ordered NaCl0.8Br0.2 (space group C2/m, no. 12), (110) facet, t_film = 3.8 Å; HSE; calculated bandgap 5.3 eV
Sr2CuZnN (space group P4/mmm); HSE; calculated bandgap 0.0 eV
Ga5 Si1 (space group P-62m, no. 189), same cell size and shape as Al5Si; WC; calculated bandgap 0.0 eV
I2 K1 Tl1 (space group R3m, no. 160), under uniaxial strain of +1.5% in the [11-20] direction; AM05; calculated bandgap 2.9 eV
tetragonal TiRh, under uniaxial strain of +1.5% in the [001] direction; HSE; calculated bandgap 0.0 eV [measured: unstrained TiRh (phase not stated): band gap 0 eV (a metal, no gap)]
C7H7BN2O (space group P2_1/c, no. 14); HSE; calculated bandgap 3.8 eV
Al1 Ga2 N3 Zr6 (space group C2/m, no. 12); HSEsol; calculated bandgap 0.0 eV
S4 V5 (space group I4/m, no. 87), (101) facet, t_film = 8.8 Å; HISS; calculated bandgap 0.0 eV
monoclinic ZrO2 (space group P2_1/c, no. 14), sheared by +3% between the [010] and [100] axes; GW (G0W0 from r2SCAN); calculated bandgap 5.3 eV [measured: unstrained ZrO2 (P21/c): band gap 5.5 eV]
Pt1 Se4 Te1 (space group P-1, no. 2); optB88-vdW (remark: doubtful: the gap is so narrow that the bands may be crossed or inverted); calculated bandgap 0.0 eV
O6 P2 Sr1 (space group C2/c, no. 15); r²SCAN; calculated bandgap 6.5 eV [measured: O6 P2 Sr1 (amorphous): optical gap 6.8 eV (metaphosphate glass, thin sample, edge at 180 nm, VUV transmission edge)]
Mg6 Se1 Te5 (space group R3, no. 146); r²SCAN; calculated bandgap 3.0 eV
Ge1 S3 Sn1 (space group P2_1/c, no. 14); HSE06+D3; calculated bandgap 2.1 eV [measured: band gap 2.23 eV]
C10H8CdCl2N2 (space group Pban, no. 50); HSE; calculated bandgap 3.9 eV
Ag2 Hg1 Pd4 Ta2 (space group Cm, no. 8); vdW-DF; calculated bandgap 0.0 eV
W2SnS3Se3 (space group Cm); r2SCAN50; calculated bandgap 2.6 eV
Al1 P4 Ti3 (space group Pm, no. 6); r2SCAN+rVV10; calculated bandgap 0.0 eV
Mg1 Sn1 Te2 (space group R-3m, no. 166), pressurized to 2 GPa; HSE12s; calculated bandgap 0.0 eV
C1 Si1 Ti1 W1 (space group R3m, no. 160), biaxial ε∥ = +1.2%, (0001) plane; HSE; calculated bandgap 0.0 eV
Bi1 Ga3 N4 (space group Pmm2, no. 25); MS-B86bl; calculated bandgap 0.0 eV
Au1 I1 Te2 (space group Pmma, no. 51); HSE; calculated bandgap 0.0 eV
Ga2 K2 O7 Sb2 (space group P-3m1, no. 164); HSE; calculated bandgap 4.4 eV
α-Fe2SiO4; HSE; calculated bandgap 3.1 eV
Ag3 F7 Ge1 (space group R3m, no. 160), uniaxial ε_[11-20] = +3%, ε⊥ = 0; BLYP+D3(BJ); calculated bandgap 0.8 eV
Fe1 O4 Ru1 (space group I4_1md, no. 109); r2SCAN+U; calculated bandgap 0.3 eV
Cl1 Cs1 Pa1 Se2 (space group P2_1/m, no. 11); HSE; calculated bandgap 2.4 eV
Cd2 Mg1 S6 Zn3 (space group P31m, no. 157); PBEsol+D3; calculated bandgap 1.7 eV
C18H20N8O2Pt (space group P-1, no. 2); HSE; calculated bandgap 3.8 eV
Bi1 Mg3 Sb1 (space group P3m1, no. 156); HSE; calculated bandgap 0.4 eV
HgZn3SSe3 (space group Cm), (010) surface, 8.0 Å film; GGA-PBEsol; calculated bandgap 1.5 eV
Ac1 Co1 O5 Sr2 (space group I4/mcm, no. 140); HSE; calculated bandgap 2.7 eV
Bi1 Cs5 F2 O4 (space group Amm2, no. 38); HSE; calculated bandgap 3.7 eV